{"compound": "Hg2TaF6", "space_group": "No. 65", "method": "r²SCAN+rVV10", "N(EF) [per eV per atom]": 0.045}
{"compound": "C-type Pu2O3", "method": "DFT (r2SCAN)", "electron density-of-states effective mass [m₀]": 2.1, "effective density of states in the conduction band at 300 K [per cm³]": 7.5e+19, "gap to the next-higher conduction band in the same spin channel [eV]": 0.05, "energy offset to the CBM of the other spin channel [eV]": 0.15, "mh [m₀]": 39, "hole DOS mass mdh [m₀]": 16}
{"compound": "Li2Ag(CO3)2", "space_group": "P-1", "method": "DFT (r2SCAN)", "E above hull [meV atom⁻¹]": 9, "atomization energy per atom [eV/atom]": 5.00, "ρ [g/cm^3]": 3.39}
{"compound": "In2B4PSb5", "space_group": "No. 156", "method": "r²SCAN+rVV10", "calculated band gap [eV]": 0.00}
{"compound": "FeCo2Pd2", "space_group": "No. 139", "method": "DFT (r2SCAN)", "ρ [g/cm^3]": 9.97, "decomposition energy (negative if stable) [meV atom⁻¹]": 95, "atomization energy per atom [eV/atom]": 4.49, "density of states at the Fermi level [per eV per atom]": 0.60}
{"compound": "MnP2S6", "space_group": "No. 15", "method": "DFT (r2SCAN)", "atomic volume [Å^3/atom]": 22.7}
{"compound": "GaAl2P2As", "space_group": "No. 119", "system": "[110] axis strained uniaxially by +4.5%", "method": "hybrid DFT (HSE06)", "calculated smallest direct gap [eV]": 2.265}
{"compound": "orthorhombic Y2W3O12", "method": "DFT (r2SCAN)", "ρ [g/cm^3]": 4.27, "decomposition energy (negative if stable) [meV atom⁻¹]": 17, "atomization energy per atom [eV/atom]": 6.74, "measured": "density = 4.4 g/cm³"}
{"compound": "InMoSbO6", "space_group": "No. 102", "method": "hybrid DFT (HSE06)", "calculated band gap [eV]": 1.90, "measured": "InMoSbO6 (orthorhombic layered van der Waals oxide, P21212): band gap = 2.9 eV (powder, UV-vis-NIR diffuse reflectance)"}
{"compound": "Ba0.5Sr0.5TiO3/LaScO3 interface, pseudomorphic on Ba0.5Sr0.5TiO3(001)", "method": "a dielectric-dependent hybrid + spin-orbit coupling", "remark": "this method failed a lab check: barrier for electrons", "band offset CBM(LaScO3) − CBM(Ba0.5Sr0.5TiO3) [eV]": 2.706}
{"compound": "Ba2WN3", "space_group": "No. 2", "system": "at 600 kelvin", "method": "DFT (r2SCAN)", "heat-carrier mean free path (median) [nm]": 12, "median group velocity vg of the heat carriers [km/s]": 2.1, "median phonon scattering time for heat-carrying modes [ps]": 5.2}
{"compound": "In2Ga2Se3Te", "space_group": "No. 8", "method": "rVV10", "atomic volume [Å^3/atom]": 29.6}
{"compound": "CdSbAs", "space_group": "No. 24", "system": "temperature: 300", "method": "r²SCAN+rVV10", "lattice contribution to the c-axis thermal conductivity at 300 K from Boltzmann transport theory at the r2SCAN level [W m⁻¹ K⁻¹]": 3.46}
{"compound": "NaBeAs", "space_group": "No. 129", "method": "hybrid DFT (HSE06)", "formation enthalpy [eV/atom]": -0.48}
{"compound": "Sr5O3", "space_group": "P4/nmm", "method": "DFT (r2SCAN)", "formation enthalpy [eV/atom]": -2.21}
{"compound": "MgPb2SnS4", "space_group": "No. 10", "method": "DFT (r2SCAN)", "shortest Mg–neighbor distance in the first coordination shell [Å]": 2.721, "distance from Mg to its farthest first-shell neighbor [Å]": 2.741}
{"compound": "Eu3Sb4S9", "space_group": "No. 62", "method": "r²SCANh", "spin magnetic moment of Eu [μB]": 6.89}
{"compound": "MnCoNi3", "space_group": "No. 8", "method": "MEAM (force field)", "atomic volume [Å^3/atom]": 11.3}
{"compound": "skutterudite IrAs3", "system": "Vac_Ir, under the most favorable growth conditions for the defect", "method": "r²SCAN with HSE06 band edges", "remark": "further charges may be stable", "formation energy (charge -2, Fermi level at VBM) [eV]": 2.71, "formation energy (charge -3, Fermi level at VBM) [eV]": 2.88}
{"compound": "CsPuSe2", "space_group": "No. 166", "method": "r²SCAN+rVV10", "me* (∥ ab) [m₀]": 6.9}
{"compound": "IrCu", "space_group": "No. 166", "method": "optB88-vdW", "lowest optical-branch frequency at the BZ center (negative for an imaginary mode) [cm^-1]": 109.3}
{"compound": "HfCu4Al8", "space_group": "No. 139", "method": "DFT (r2SCAN)", "ρ [g/cm^3]": 5.76, "decomposition energy (negative if stable) [meV atom⁻¹]": 48, "atomization energy per atom [eV/atom]": 4.15, "density of states at the Fermi level [per eV per atom]": 0.27}
{"compound": "RuIr3", "space_group": "No. 221", "system": "B_i^0, in the ruthenium-rich limit, using a cell of 32 atoms", "method": "DFT (r2SCAN)", "remark": "doubtful", "formation energy E_f [eV]": 0.79}
{"compound": "Zn3Ga2", "space_group": "No. 166", "method": "DFT (r2SCAN)", "mean Bader effective charge QB of Zn [e]": 0.01, "mean Bader effective charge QB of Ga [e]": -0.01}